Simulation summary

* monoclinic barium tantalum selenide (Ba₃Ta₂Se₉) in No. 14, on the r2SCAN+rVV10 structure: B3LYP (remark: it relaxed far from the starting structure) theoretical lowest direct bandgap 2.35 eV [experiment: band gap 1.6 eV (monoclinic Ba3TM2Se9 type, powder, 298 K, UV-vis diffuse reflectance)]
* rhombohedral magnesium scandium chromium sulfide (Mg₂ScCr₃S₈) in No. 166: HSE06 hybrid DFT theoretical lowest direct bandgap 2.63 eV